Calculated properties

When α-tantalum oxyphosphate (TaO(PO4)) is calculated with r2SCAN, the vibrational entropy (50 K) is 6.3 J/(mol K), the vibrational entropy (100 K) is 26.6 J/(mol K), the vibrational entropy (200 K) is 72.1 J/(mol K), the vibrational entropy (298 K) is 112.7 J/(mol K), the vibrational entropy (600 K) is 206.5 J/(mol K) and the vibrational entropy (1000 K) is 287.0 J/(mol K). We ran r2SCAN on La2Pd2O7 in Fd-3m and found that its vibrational entropy (50 K) is 15 J/(mol K), its vibrational entropy (100 K) is 56 J/(mol K), its vibrational entropy (200 K) is 145 J/(mol K), its vibrational entropy (298 K) is 223 J/(mol K), its vibrational entropy (600 K) is 392 J/(mol K) and its vibrational entropy (1000 K) is 526 J/(mol K). We ran r²SCAN+rVV10 on ε-indium monoselenide (InSe) in P-6m2 and found that its vibrational entropy (50 K) is 14.4 J/(mol K), its vibrational entropy (100 K) is 34.4 J/(mol K), its vibrational entropy (200 K) is 63.2 J/(mol K), its vibrational entropy (298 K) is 82.0 J/(mol K), its vibrational entropy (600 K) is 116.0 J/(mol K) and its vibrational entropy (1000 K) is 141.4 J/(mol K). Experimentally, InSe (R3m) has a standard entropy of 82.2 J/(mol K) (298.15 K, adiabatic calorimetry). When LaDy3S6 in P21/m is calculated with r2SCAN, the vibrational entropy (50 K) is 35 J/(mol K), the vibrational entropy (100 K) is 108 J/(mol K), the vibrational entropy (200 K) is 235 J/(mol K), the vibrational entropy (298 K) is 324 J/(mol K), the vibrational entropy (600 K) is 492 J/(mol K) and the vibrational entropy (1000 K) is 618 J/(mol K).